DFT results

We ran GGA-PBEsol on GaBAs2 (space group R3m) and found that its lattice constant a is 3.690 Å, its lattice constant c is 18.48 Å, its density is 5.266 g/cm³, its mean distance to the nearest neighbour is 2.177 Å, its shortest distance from B to its first shell of neighbours is 2.064 Å and its longest distance from B to its first shell of neighbours is 2.223 Å.
We ran GGA-PBE on antiferrodistortive SrTiO3 and found that its volume is 12.3 Å³/atom. In experiments on SrTiO3 (I4/mcm), the volume is 11.84 Å³/atom (diffraction).
When SnSSe (space group P3m1) is calculated with PBE+D3(BJ), the calculated widest gap near the Fermi level is 0.609 eV and the calculated gap between filled and empty levels is 0.609 eV. Measurements on SnSSe (alloy, P-3m1) find a band gap of 1.59 eV (nanostructure, diffuse reflectance).
When VRu3IrBe3 (space group R-3m) is calculated with r2SCAN meta-GGA, the density is 10.38 g/cm³, the cohesive energy is 5.61 eV/atom and the states at Fermi level is 0.65 per eV per atom.
When Cs2Rh2Cd4Br (space group P4/mmm) is calculated with r2SCAN meta-GGA, the net magnetic moment is 0.00 μB/atom.
When TiSiC2 (space group R3m) is calculated with r2SCAN meta-GGA, the mean electron effective mass is 0.72 m_e.
We ran G0W0 with the Bethe-Salpeter equation (from r2SCAN) on CaLu2O4 (space group Fd-3m) and found that its energy of the lowest direct exciton by G0W0 and the Bethe-Salpeter equation is 5.62 eV and its calculated binding energy of the exciton that the optical gap counts is 0.46 eV.
When B1 LiBr is calculated with GGA-PBE, the volume is 20.9 Å³/atom. Measurements on it find a volume of 20.81 Å³/atom (diffraction).
We ran r2SCAN meta-GGA on hexagonal VB2 and found that its density of states within about 0.4 eV of the Fermi level is 0.350 states/eV per atom.
We ran r2SCAN meta-GGA on MgTi2Cu2P4 (space group P-3m1) and found that its volume is 15.6 Å³/atom.
We ran r2SCAN+rVV10 on Rb2PdI3Br (space group Amm2) and found that its formation energy is -1.14 eV/atom.
When CsNaAg4Te3 (space group P4/mmm) is calculated with GGA-PBE, the net magnetic moment is 0.00 μB/atom.
We ran r2SCAN+rVV10 on RbV2HSe2 (space group P4/mmm) and found that its volume is 19.6 Å³/atom.
When Ba2P7Cl (space group P2_1/m) is calculated with r2SCAN+rVV10, the calculated least direct gap is 2.03 eV.
We ran r2SCAN meta-GGA on Na2Tl (space group P-3m1) and found that its formation energy is -0.11 eV/atom.
When Ruddlesden–Popper Li2SrNb2O7 (space group I4/mmm) is calculated with HSE06@PBE, the calculated band gap is 3.53 eV.
We ran r2SCAN meta-GGA on NiMnSe2 (space group R3m) and found that its density is 6.25 g/cm³, its energy above competing phases is 119 meV/atom and its cohesive energy is 3.75 eV/atom.
When CoPt2Se4 (space group C2/m) (double counting: fixed, kelvin: 600) is calculated with PBEsol+DMFT at 600 K with a fixed double counting, paramagnetic, the paramagnet's gap by DMFT is 0.0 eV, the mass enhancement by DMFT is 2.9, the electronic heat capacity coefficient γ by DMFT, per formula unit is 39.3 mJ/(mol K²), the paramagnet's largest lasting local moment along one axis by DMFT is 1.2 μB and the largest instantaneous local moment along one axis by DMFT is 1.73 μB.
We ran r2SCAN with independent particles and HSE06's gap, at long wavelengths on NH4In2I3 (space group P3m1) (gap: HSE06, wavelength: 1064, thickness: 500) and found that its long-wave refractive index by independent particles is 2.43 and its long-wave birefringence by independent particles is 0.031.
When a sheet of InGa5Te5Se (space group Cm) (2 layers) is calculated with MACE-MPA-0+D3(BJ) (machine-learned potential), the cleavage energy is 0.33 J/m2.
When Zr4SnC3 (space group R-3m) is calculated with r2SCAN meta-GGA, the density is 6.90 g/cm³, the cohesive energy is 7.05 eV/atom and the states at Fermi level is 0.28 per eV per atom.
We ran PET-OMat-S (machine-learned potential) on AlBP2 (space group R3m) (+2% uniaxial strain along [11-20]) and found that its volume is 16.4 Å³/atom.
We ran DD-r2SCANH with spin-orbit coupling on Li2TaSbO6 (space group P-1) and found that its calculated band gap is 6.43 eV.
We ran r2SCAN+rVV10 on Tl2HfCl6 (space group Fm-3m) and found that its net magnetic moment is 0.00 μB/atom.